DFT results

r2SCAN meta-GGA gives Al2SiO5 [Pnnm] a formation energy relative to the convex hull of 0.0 meV atom⁻¹, a cohesive energy of 6.46 eV per atom and a mass density of 3.15 g/cm³. Measurements on it find a density of 3.2 g/cm³ (andalusite, approximate).
DFT (PBEsol) predicts that As3AlN3P [No. 156] (remark: without LO-TO splitting) has a highest Γ-point phonon frequency of 639 cm⁻¹.
r2SCAN meta-GGA gives RbAuI4O12 [No. 5] an E_form of -0.46 eV per atom.
r2SCAN meta-GGA predicts that FeV2B2 [No. 71] has a modulus of rigidity (G) of 193 GPa, an elastic modulus of 464 GPa, a Poisson's ratio ν of 0.20, a mass density of 6.33 g/cm³, a bulk modulus under hydrostatic loading of 260 GPa and a universal elastic anisotropy (AU) of 0.28.
HSE06 hybrid DFT predicts that HoIrSi3 [I4mm] has a S (undoped, τ ∝ 1/DOS, 300 K) of 4 μV/K, a S (undoped, τ ∝ 1/DOS, 600 K) of 7 μV/K and a S (undoped, τ ∝ 1/DOS, 900 K) of 9 μV/K.
HSE06 hybrid DFT gives AlNiRhMn [No. 47] (remark: doubtful: it relaxed to a cell whose proportions differ from the given one's by over 8%) an E_form of -0.79 eV per atom.
r2SCAN meta-GGA gives Be2CaAs2 [No. 164] a magnetization M of 0.00 μ_B/atom.
r2SCAN meta-GGA gives InPtBa [No. 12] an average QTAIM charge of Ba of 1.26 e, an average QTAIM charge of Pt of -1.18 e and an average QTAIM charge of In of -0.07 e.
r2SCAN meta-GGA gives TaTeO5 [No. 1] a refractive index for light polarized at θ = 71° from z and φ = −29° from x of 2.138, a refractive index for light polarized at θ = 29° from z and φ = 100° from x of 2.276 and a refractive index for light polarized at θ = 69° from z and φ = −127° from x of 2.384.
DFT (PBEsol) predicts that IrVGe [No. 216] (remark: doubtful: the gap is so narrow that the bands may be inverted) has an effective mass of electrons of 0.36 m₀.
r2SCAN meta-GGA predicts that RhCaO3 [No. 182] has a Fermi-level density of states of 0.30 per eV per atom.
r2SCAN+rVV10 shifted to the HSE06 gap gives PuBaNa2Cl8 [No. 10] a long-wavelength refractive index of 1.86, an ε_inf of 3.47, an optical constant n at 589 nm of 2.03, a long-wavelength refractive-index anisotropy of 0.028, a birefringence (λ = 589 nm) of 0.083 and an optical absorption edge at 1 μm⁻¹ (direct transitions only) of 2.11 eV.
r2SCAN meta-GGA gives Fe5Sc [No. 216] a bulk modulus B0 of 133 GPa.
r2SCANh gives La3BeTiS7 [P63] a theoretical energy band gap of 1.21 eV.
r2SCAN meta-GGA gives a N interstitial defect (N(i)) in α-SrSiO3 a V(host + one N atom) − V(host) of 12.0 Å^3 and a net cell magnetic moment change ΔM for one added N atom of 1 Bohr magnetons.
HSE06 hybrid DFT predicts that PbAgEr [No. 189] has a S (undoped, τ ∝ 1/DOS, 300 K) of -10 μV/K, a S (undoped, τ ∝ 1/DOS, 600 K) of -13 μV/K and a S (undoped, τ ∝ 1/DOS, 900 K) of -11 μV/K.
r2SCAN with HSE06 band edges predicts that an Al antisite on the Ge site (Al(Ge)) in Al2SrGeO6 [No. 15] (remark: further charges may be stable) has a ZPL of the conduction-band-to-defect transition (initial charge state 0) of 3.46 eV, a Franck-Condon shift dFC for capture of an electron by a center of charge 0 of 1.45 eV, a mean energy of the phonons coupled to electron capture by a center of charge 0 of 67 meV, a lower bound on the electron–phonon coupling strength (Huang–Rhys S) for electron capture at defect charge 0 of 21.7, a classical CC-diagram barrier to nonradiative electron trapping by a defect of charge 0 of 0.70 eV and an Eem (radiative e⁻ capture, initial charge 0) of 2.02 eV.
r2SCAN+rVV10 gives PuYTe2 [No. 166] an electronic density of states N(EF) with SO coupling of 0.88 per eV per atom.
r2SCAN meta-GGA predicts that NbMnGaC [P-3m1] has an abs(CQ) for Mn of 7.72 MHz, a highest Mn NQR frequency of 2.31 MHz, an EFG tensor eigenvalue Vzz for Ga of -11.8 ×10²¹ V/m², a Ga-site field-gradient asymmetry parameter of 0.00, an abs(CQ) for Ga of 48.8 MHz and a highest Ga NQR frequency of 24.4 MHz.
r2SCAN+rVV10 shifted to the HSE06 gap gives Tl2PtI4Br2 [C2/m] a theoretical excess of the optical onset over the energy gap of 0.55 eV, an optical absorption edge at 10 μm⁻¹ (direct transitions only) of 2.19 eV, a coefficient of direct absorption for 589 nm light of 8.2 per μm and an ideal solar conversion efficiency of a 0.5 micron thick PV cell without phonon-assisted absorption of 17.2 %.
r2SCAN meta-GGA gives AuPd2Ge [No. 62] a modulus of rigidity (G) of 24.1 GPa and an elastic modulus of 68.2 GPa.
r2SCAN+rVV10 and r2SCAN gives TeO2 [No. 15] a position of the strongest Raman peak of 230 cm⁻¹, a % of total integrated Raman intensity in the dominant peak of 35, an absolute Raman scattering efficiency of the strongest line of 900 ×10⁻⁹ per cm per sr, a total Raman scattering efficiency of 2600 ×10⁻⁹ per cm per sr and an isotropic average of the electronic dielectric tensor of 4.49. Measurements on TeO2 (alpha, tetragonal paratellurite, P41212) find an electronic permittivity of 5.38 (single crystal, along c, 300 K, FT-IR reflectance).
r2SCAN+SOC predicts that SrLaCuIn [F-43m] (on the lattice of SrLaAuIn) has a N(E) within ~0.2 eV of EF of 0.723 states/eV per atom and an average Fermi velocity of 4.121 10⁵ m/s.
r2SCAN with HSE06 band edges gives Mg substituting for Y (Mg(Y)) in InY3O6 [No. 148] (Δμ at the growth limit of lowest defect ΔHf) (remark: further charges may be stable) a ΔHf (EF = E_VBM + Eg/2) of 0.92 eV.